Simulation summary

PET-OMat-S (machine-learned potential) run on Ti2PdN in R-3m finished: energy of formation = -1.18 eV/atom
r²SCAN run on tetragonal Co2YSiB in I4mm, No. 107 finished: plasma frequency = 4.75 eV, rms Fermi velocity = 5.29 ×10⁵ m/s, resistivity times mean free path = 12.0 ×10⁻¹⁶ Ω m², lowest plasma frequency = 3.85 eV, highest plasma frequency = 6.18 eV, resistivity times mean free path along best axis = 7.36 ×10⁻¹⁶ Ω m²
HSE06 run on hexagonal MoS2 in P63/mmc, No. 194, In_i migration, bulk 2H, q=+1 (remark: r2SCAN's barrier changed by -0.25 eV from the smaller supercell to the larger, so it may not be converged in the cell's size) finished: migration barrier (within the (0 0 1) plane) = 1.38 eV
r²SCAN run on Sr2Cu3AgSn4 in P-4m2 finished: Young's modulus = 63.5 GPa, Poisson ratio = 0.34, density = 6.89 g/cm³, hydrostatic bulk modulus = 64.7 GPa, bulk over shear modulus = 2.73, longitudinal sound speed = 3.74 km/s
r²SCAN run on AlB2-type NbB2 in P6/mmm, No. 191 finished: phonon-limited resistivity at 300 K = 9.9 μΩ cm; vs observed: resistivity 12 μΩ cm (295 K, handbook value)
r²SCAN run on orthorhombic NiCoLa2Ge4 in Amm2, No. 38 finished: elastic constant (C44) = 64.0 GPa, elastic constant (C55) = 69.6 GPa, elastic constant (C66) = 50.5 GPa
r2SCAN+rVV10 run on melt-quenched amorphous Se71Ge16Sb13 (remark: a learned potential made the glass) finished: density = 4.53 g/cm³
HSE06, on the structure from r2SCAN+U, of the electrons alone, at long wavelengths run on CoTa2O6 in P42/mnm finished: refractive index = 2.191, birefringence = 0.082
r2SCAN+rVV10 run on cubic NbN(100) on an orthorhombic CdP2(010) substrate (remark: this method failed a lab check: work of separation) finished: work of separation = 1.21 J/m²
r²SCAN run on NbW8 in I4/mmm finished: states at Fermi level with spin-orbit coupling = 0.35 per eV per atom, cohesive energy with spin-orbit coupling = 7.49 eV/atom
r2SCAN+U run on NaCr(SO4)2 in P-3 finished: energy above hull = 23 meV/atom, density = 3.08 g/cm³
r2SCAN+U run on CaCoZr(PO4)3 in R3c finished: largest atomic moment = 3.08 μB, magnetisation = 0.00 T, lead of parallel spins over the best other order = -26 meV per magnetic atom